ScTi2As3Se6 (space group P-31m, #162), (0001) surface | DFT (r2SCAN) | WF: 6.1 eV
Bi2S3 (space group R-3m, #166), ultrathin sheet, 1 monolayer | PBE+D3 | energy of cleavage: 0.4 J m⁻²
AlBAs2 (space group R3m) | PBEsol+D3(BJ) | cell volume per atom: 18 Å³ per atom
ThOSe (space group P4/nmm, #129), temperature: 300 | self-consistent phonons (a learned potential corrected by PBEsol, on DFT's structure as the potential relaxed it when warm) | lowest static phonon frequency in the superlattice at room temperature (SCPH, PBEsol-corrected potential): 46 cm-1 | lowest static phonon frequency among modes that double the unit cell at room temperature from SCPH using a potential corrected to PBEsol: 46 cm-1 | static frequency of the lowest zone-centre optic mode at room temperature from SCPH using a potential corrected to PBEsol: 89 cm-1 | anharmonicity measure σ at room temperature (SCPH, PBEsol-corrected potential): 0.20 | atomic volume at room temperature from SCPH with a PBEsol-corrected machine-learning potential: 18.78 Å³ per atom | SCPH phonon free energy at room temperature using a machine-learned potential corrected to PBEsol: -8.2 meV/atom [observed: volume = 19.10 Å³/atom (diffraction)]